Reported measurements

As measured, VI2 (CdI2 type, P-3m1, Z = 1, 298 K) is found to have a unit-cell volume of 96.36 Å³.
LiCaN (Pnma, Z = 4, powder X-ray diffraction) was studied experimentally, and its unit-cell volume equals 173.6 Å³.
As measured, Cu3Pd (P4mm, Z = 7, diffraction) is found to have a unit-cell volume of 353.1 Å³.
As measured, HgBa2Ca2Cu3O8 (Hg-1223, P4/mmm, Z = 1, nominal formula, 6% occupied extra oxygen site) is found to have a unit-cell volume of 236.4 Å³.
As measured, AlPO4 (Pccm, 36 atoms per cell, 1 K, diffraction) is found to have a unit-cell volume of 486.9 Å³.
As measured, Ca(FeSb3)4 (Im-3, Z = 2, polycrystal, powder X-ray diffraction) is found to have a unit-cell volume of 768.3 Å³.
CeOs4Sb12 (filled skutterudite, Im-3, Z = 2) was studied experimentally, and its unit-cell volume equals 804.6 Å³.
As measured, In3Ni2 (P-3m1, Z = 1, diffraction) is found to have a unit-cell volume of 86.79 Å³.